Reported measurements

[lab-measured] KMnP (P4/nmm, 6 atoms per cell, diffraction): volume of the unit cell = 136.6 Å³, or 22.77 Å³ per atom
[lab-measured] SrMnO3 (hexagonal, P63/mmc, Z = 4, powder, XRD): volume of the unit cell = 235.8 Å³, or 11.79 Å³ per atom
[lab-measured] Sr (fcc, Fm-3m, 4 atoms per cell, 293 K): volume of the unit cell = 224.2 Å³, or 56.05 Å³ per atom
[lab-measured] TeI (C2/m, 16 atoms per cell, diffraction): volume of the unit cell = 607.5 Å³, or 37.97 Å³ per atom
[lab-measured] NdSi2Ag2 (I4/mmm, Z = 2, diffraction): volume of the unit cell = 189.7 Å³, or 18.97 Å³ per atom
[lab-measured] Ba(FeSb3)4 (Im-3, Z = 2, powder, 3 K, diffraction): volume of the unit cell = 773.6 Å³, or 22.75 Å³ per atom
[lab-measured] P2PbAu2 (Cmcm, Z = 4, diffraction): volume of the unit cell = 412.9 Å³, or 20.64 Å³ per atom
[lab-measured] Hf2Te2P (R-3m, hexagonal axes, Z = 3, powder X-ray diffraction): volume of the unit cell = 363.4 Å³, or 24.22 Å³ per atom
[lab-measured] HgTe (F-43m, Z = 4, diffraction): volume of the unit cell = 268 Å³, or 33.50 Å³ per atom
[lab-measured] ScBe13 (NaZn13 type, Fm-3c, 112 atoms per cell): volume of the unit cell = 1030 Å³, or 9.20 Å³ per atom
[lab-measured] GdSnPd (Pnma, 12 atoms per cell, diffraction): volume of the unit cell = 264.9 Å³, or 22.08 Å³ per atom
[lab-measured] CsCdCl3 (P63/mmc, 30 atoms per cell, single crystal, X-ray diffraction): volume of the unit cell = 873.6 Å³, or 29.12 Å³ per atom
[lab-measured] YAl3B4O12 (R32, hexagonal axes, 60 atoms per cell, diffraction): volume of the unit cell = 541.2 Å³, or 9.02 Å³ per atom
[lab-measured] LaFe2AsN (Cmcm, Z = 4, 300 K, powder X-ray diffraction): volume of the unit cell = 303.5 Å³, or 15.17 Å³ per atom
[lab-measured] FeSe (PbO type, tetragonal, P4/nmm, 4 atoms per cell, X-ray powder diffraction): volume of the unit cell = 78.55 Å³, or 19.64 Å³ per atom
[lab-measured] NdIr4B4 (NdCo4B4 type, P42/n, Z = 2, X-ray diffraction): volume of the unit cell = 230.5 Å³, or 12.81 Å³ per atom